Formula	Space group	System	expt.	Functional	Remark	Result
AgOsCl6	P42/m	-	-	DFT-r2SCAN	-	E_hull 0.0 meV atom⁻¹; crystal binding energy relative to isolated atoms 3.01 eV atom⁻¹; ρ_calc 4.19 g/cm^3; heat of formation with spin-orbit effects included -0.659 eV atom⁻¹
beta-As2Te3	-	-	bulk modulus = 37 GPa (295 K, synchrotron powder XRD in a diamond anvil cell)	r2SCAN+rVV10	-	bulk modulus K 34 GPa
Rh6IrAl	P4/mmm	-	-	DFT-r2SCAN	-	ωp 5.10 eV; Fermi-surface rms average of vF 4.21 ×10⁵ m/s; ρ0 × λ 8.88 ×10⁻¹⁶ Ω m²; lowest plasma frequency ωp 3.66 eV; highest plasma frequency ωp in any direction 5.69 eV; resistivity scaling figure of merit ρλ for the best axis 7.47 ×10⁻¹⁶ Ω m²
zircon-type HfSiO4	-	temperature: 300	thermal conductivity = 13.3 W/(m K) (polycrystal, 97.6% dense, 303 K, laser flash and hot disk)	DFT-r2SCAN	-	lattice thermal conductivity along [001] at 300 K obtained by solving the BTE with r2SCAN force constants 22.25 W m-1 K-1; phonon thermal conductivity divided by linear expansion coefficient at 300 K from r2SCAN 7.24 MW/m
Ti2Ga	P63/mmc	-	volume = 16.15 Å³/atom (diffraction)	DFT-PBEsol	-	atomic volume 15.6 Å3/atom
Tb4Ni13C4	Cmmm	-	-	DFT-r2SCAN	-	ωp 2.06 eV; Fermi-surface rms average of vF 2.02 ×10⁵ m/s; ρ0 × λ 26.2 ×10⁻¹⁶ Ω m²; lowest plasma frequency ωp 1.84 eV; highest plasma frequency ωp in any direction 2.18 eV; resistivity scaling figure of merit ρλ for the best axis 24.3 ×10⁻¹⁶ Ω m²
Mo2C	Pbcn	-	bulk modulus = 307 GPa (by high-pressure x-ray diffraction)	DFT-r2SCAN	-	bulk modulus K 308 GPa
CsKSeF6	P312	-	-	DFT-r2SCAN	doubtful	directionally averaged hole effective mass (harmonic mean) 4.531 m_0
Sc2Fe3Si	R-3m	-	-	DFT-r2SCAN	-	average net Bader charge per Sc atom 1.45 e; average net Bader charge per Fe atom -0.64 e; average net Bader charge per Si atom -1.00 e
ZrTa2Al4	I4/mmm	(101) surface, 4.2 Å film	-	DFT-r2SCAN	-	density of states N(E) averaged over approximately EF ± 0.2 eV 0.805 states/eV per atom
hexagonal PuH3	P63/mmc	(10-11) surface, ending in H over 2 H, from the bulk band edges	-	DFT-r2SCAN	-	surface electron affinity (EA) 3.79 eV
NbSr electrode on a-Al2O3	-	-	-	DFT-r2SCAN	a learned potential made the glass	work function of the separated electrode 2.57 eV; work of adhesion Wad for rigid separation 2.42 J m⁻²
C12H8Cl2N2O2Os	Pc	-	-	DFT-HSE06	-	computed band gap 3.02 eV
La3Cu3Sb4	I-43d	elements: metals	-	DFT-r2SCAN	-	lowest E_f (antisite pair) 5.24 eV
copper (111) [Fm-3m] on top of neodymium oxyselenide (0001) [P-3m1]	-	-	-	r2SCAN+rVV10	this method failed a lab check: work of separation	work of separation 1.12 J m⁻²
ZrTeS	C2/m	temperature: 600, bands: hse06	-	Boltzmann transport with scattering in proportion to the density of states (r2SCAN's bands fitted to HSE06's, with spin-orbit coupling)	-	thermopower of the undoped material at 600 K with DOS-proportional scattering 162 μV K⁻¹